Calculations on Au4PdCa5 [P4/mmm] with DFT-r2SCAN yield a stiffness coefficient c11 of 87.6 GPa, a stiffness coefficient c12 of 39.0 GPa, a stiffness coefficient c13 of 43.5 GPa, a stiffness coefficient c33 of 82.0 GPa, a stiffness coefficient c44 of 25.4 GPa and a stiffness coefficient c66 of 23.9 GPa.

With r2SCAN+rVV10, we obtain for ReH7C2O5 [P-1] an electron effective mass m* of 8.80 m_0.

With DFT-PBEsol, we obtain for AlGa3BP5 [R3m] a volume of 18.5 A^3/atom.

Calculations on Ga2Fe2CaC [P4/mmm] with DFT-r2SCAN yield an optical absorption per unit volume of a small spherical particle in water between 400 and 700 nm of 15 μm²/μm³ and an optical absorption per unit volume of a small spherical particle in water between 700 and 1350 nm of 7.1 μm²/μm³.

Calculations on valence-band holes in orthorhombic ZrSrO3 [Pnma] with r2SCAN + spin-orbit coupling yield a largest ratio of power factor to scattering time at 300 K of 28 ×10¹⁰ W/(m K² s), a largest ratio of power factor to scattering time at 600 K of 41 ×10¹⁰ W/(m K² s) and a largest ratio of power factor to scattering time at 900 K of 49 ×10¹⁰ W/(m K² s).

With M08-HX, we obtain for Rb4Te3Se [Pm] ((001) in-plane biaxial strain of -3%) a calculated minimum direct band gap of 3.856 eV.

With r2SCAN+rVV10, we obtain for a Ni3Sn4(100)/Nb2B3(010) junction a work of interfacial separation of 3.92 J/m², a shortest film–substrate distance of 2.13 Å and a work function of Ni3Sn4 minus that of Nb2B3 of 0.151 eV.

Calculations on a random alloy of Cr0.75V2.25Ge [Pm-3n] with DFT-r2SCAN yield a volume of 12.9 A^3/atom.

Calculations on a silver dopant on a cadmium site in CdSe [P6_3mc] (2b site at fractional coordinates 1/3, 2/3, 0.25, optimal growth conditions for forming this defect) with r2SCAN+rVV10 with HSE06 band edges (remark: further charges may be stable) yield a formation energy for E_F in the middle of the band gap of 0.66 eV.

Calculations on C14H13N5O5S [P-1] with r2SCAN+rVV10 shifted to the HSE06 gap yield a direct-transition absorption onset at α = 1 × 10⁴ cm⁻¹ of 3.84 eV, a calculated absorption onset relative to the band gap of 0.47 eV, a direct-transition absorption onset at α = 10 × 10⁴ cm⁻¹ of 4.54 eV, an α_direct at λ = 589 nm of 0.00 per μm and an ideal PCE at 0.5 μm absorber thickness (direct transitions only) of 0.5 %.

Calculations on Co3TiSc2 [Cmmm] with DFT-r2SCAN yield a main component V_zz of the EFG tensor at Sc of 0.55 ×10²¹ V/m², an electric field gradient asymmetry η at the scandium nucleus of 0.79, a magnitude of the Sc quadrupole coupling constant of 2.91 MHz, a frequency of the uppermost Sc NQR line of 0.581 MHz, a main component V_zz of the EFG tensor at Ti of 0.99 ×10²¹ V/m² and an electric field gradient asymmetry η at the titanium nucleus of 0.43.

With DFT-PBEsol, we obtain for MnBa2TeO6 [Fm-3m] ((001) in-plane biaxial strain of -0.75%) (remark: not the ground state) a maximum local spin moment of 4.065 μB, an E_strained − E_unstrained of 0.787 meV per atom and an avg. in-plane stress (+ = tension) of -1.408 GPa. When unstrained MnBa2TeO6 (Fm-3m) is measured, the ordered moment is 4.34 μB (for Mn, 2.1 K, neutron powder diffraction).

Calculations on Cs2SiF6 [Fm-3m] with evGW0+BSE yield a binding energy E_bind of the lowest momentum-direct exciton of 1.685 eV and an index of refraction at 589 nm (excitons included) of 1.406. In experiments on it, the refractive index is 1.391 (cubic, at 589 nm).

With LAK, we obtain for GaNiAuTi [F-43m] (constrained to the TiPdNiGa lattice) a magnetization M of 0.00 μ_B/atom.

Calculations on the (1 1 1) TeO3 surface [Fd-3m] with DFT-r2SCAN (remark: may be polar) yield a specific surface energy of 0.96 J/m².

With DFT-r2SCAN, we obtain for SnAlNb6 [Amm2] a calculated band-gap energy (incl. SOC) of 0.00 eV.

Calculations on C9H14ClN3O3 [P2_1] with r2SCAN+rVV10 yield a C 2p orbital occupancy per atom of 2.5, a VBM-referenced center of mass of the occupied C 2p partial DOS of -5.17 eV, a H 1s orbital occupancy per atom of 0.6, a VBM-referenced center of mass of the occupied H 1s partial DOS of -5.57 eV, an O 2p orbital occupancy per atom of 4.6 and a VBM-referenced center of mass of the occupied O 2p partial DOS of -3.39 eV.

Calculations on Y2CaCSb [P4/mmm] with DFT-r2SCAN yield a plasma frequency of 3.44 eV, an rms Fermi velocity ⟨v_F²⟩^(1/2) of 5.22 ×10⁵ m/s, a product of electrical resistivity ρ and carrier mean free path λ of 22.2 ×10⁻¹⁶ Ω m², a min. plasma freq. of 3.30 eV, a highest plasma frequency ω_p in any direction of 3.70 eV and a ρλ product along the best axis of 20.2 ×10⁻¹⁶ Ω m².

Calculations on CoNiIr [Cmcm] with r2SCAN + spin-orbit coupling yield an anisotropy constant K of 20.9 MJ/m³, an E_MCA of 2.4 meV per magnetic atom, a μ₀H_K of 47 T, a κ (magnetic hardness) of 4.62, a theoretical maximum energy product of 245 kJ/m³ and a spin-only saturation magnetization μ₀M_s of 1.11 T.

With DFT-r2SCAN, we obtain for LiInP2O7 [P21] (at 600 K) a phonon thermal conductivity in the a direction inside one 100 nm grain of 1.4 W/m·K, an intragranular κ_lat along the b axis (grain size 100 nm) of 1.4 W/m·K and a c-axis lattice thermal conductivity of a single 100 nm grain of 1.4 W/m·K.

Calculations on Al2MgO4 [Imma] with DFT-PBEsol yield a ΔH_f of -3.00 eV atom⁻¹. Experimentally, Al2MgO4 (spinel, Fd-3m) has a formation enthalpy of -2300.3 kJ/mol (298 K, internally consistent dataset, optimised value).

With DFT-r2SCAN, we obtain for Na4SeO5 [I4] an E(VB) − E(VB−1) of 0.79 eV.

Calculations on Be12Ir3NbLa2 [P6/mmm] with DFT-r2SCAN yield a magnetization M of 0.00 μ_B/atom.

With r2SCAN+U, we obtain for ZnNi3O7 [R-3] (at 600 K) a lattice contribution to the thermal conductivity parallel to a of 18 W/m·K, a b-axis lattice thermal conductivity of 18 W/m·K and a lattice thermal conductivity along [001] of 4.1 W/m·K.

With HSE06 + spin-orbit coupling, we obtain for valence-band holes in Nb2MgO4 [Pbcm] a Seebeck coefficient (1e+18 cm⁻³ doping, 600 K) of 537 μV/K, a Seebeck coefficient (1e+19 cm⁻³ doping, 600 K) of 341 μV/K, a Seebeck coefficient (1e+20 cm⁻³ doping, 600 K) of 160 μV/K and a Seebeck coefficient (1e+21 cm⁻³ doping, 600 K) of 51 μV/K.

Calculations on LiCuSi2B12 [Pc] with DFT-r2SCAN yield a D_calc of 3.01 g/cm^3 and a cohesive energy per atom of 5.67 eV atom⁻¹.

With DFT-HSE06, we obtain for nitronium nitrate (N2O5) a calculated band-gap energy of 3.17 eV.

Calculations on Ba9Nb2OCN10 [P-1] with DFT-r2SCAN yield a modulus of elasticity in shear of 26.0 GPa, a modulus of elasticity in tension of 68.2 GPa, a ν of 0.31, a D_calc of 5.58 g/cm^3, a bulk modulus B of 59.6 GPa and a universal anisotropy of 0.17.

Calculations on Ta2Nb4C3 [Cm] with MS0 yield an electronic density of states near the Fermi level (within about 0.4 eV) of 0.385 states/eV per atom.

With r2SCAN+U, we obtain for the (0 1 0) MoHf2O6 surface [P-1] (top layer Hf, then O, from the bulk band edges) an E_vac − E_CBM of 4.84 eV.

With DFT-r2SCAN, we obtain for BaRhZn3 [C2/m] an average net Bader charge per Ba atom of 1.21 e, an average net Bader charge per Rh atom of -0.98 e and an average net Bader charge per Zn atom of -0.08 e.

With DFT-r2SCAN, we obtain for RhNi2Ti3 [P2/m] a plasma frequency of 3.56 eV, an rms Fermi velocity ⟨v_F²⟩^(1/2) of 2.86 ×10⁵ m/s, a product of electrical resistivity ρ and carrier mean free path λ of 11.7 ×10⁻¹⁶ Ω m², a min. plasma freq. of 3.04 eV, a highest plasma frequency ω_p in any direction of 3.92 eV and a ρλ product along the best axis of 9.41 ×10⁻¹⁶ Ω m².